Calculated properties

Compound	Space group	System	Method	Remark	Result	experiment
MgFeF4	#15	-	r2SCAN+U	-	mean spins with what they induce (Fe) 4 μB	-
Ruddlesden-Popper Ba2SnO4	I4/mmm	-	r2SCAN	-	volume 16.4 Å³ per atom	volume = 16.17 Å³/atom (diffraction)
WC-type niobium(III) nitride	#187	sheared by +3% between the [11-20] and [1-100] axes	r2SCAN	-	density of states within about 0.2 eV of the Fermi level 0.080 states/eV per atom; energy relative to the unstrained cell 5.908 meV/atom; shear stress 5.916 GPa	-
Y2Pt4InSi3	#115	-	r2SCAN	-	reflectance (450 nm) 43 %; reflectance (550 nm) 42 %; reflectance (633 nm) 50 %; reflectance (650 nm) 51 %	-
CaCoF5	C2/m	-	r2SCAN+U	-	elastic constant (C11) 46.5 GPa; elastic constant (C12) 13.2 GPa; elastic constant (C13) 41.8 GPa; elastic constant (C22) 198 GPa; elastic constant (C23) 32.2 GPa; elastic constant (C33) 76.0 GPa	-
beryllium imide	#129	-	r2SCAN+rVV10	-	energy above hull 0.0 meV/atom; cohesive energy 4.58 eV/atom; density 1.88 g/cm³	-
BeBr2·H2O	#36	-	r2SCAN+rVV10	-	hole mass (along b) 1.1 m_e; hole mass (along a) 1.6 m_e; hole mass (along c) 2.3 m_e	-
bixbyite diindium trioxide	-	complex of carbon substituting for oxygen and titanium substituting for indium	PBE0	C_O–Ti_In(+7) has rearranged away from the named sites; the host may rearrange around C_O–Ti_In(+7); C_O–Ti_In(+7) may not be converged; C_O(+6) may not be converged	binding energy (positive if they attract) (C_O(+6) + Ti_In(+1) → C_O–Ti_In(+7)) -1.03 eV	-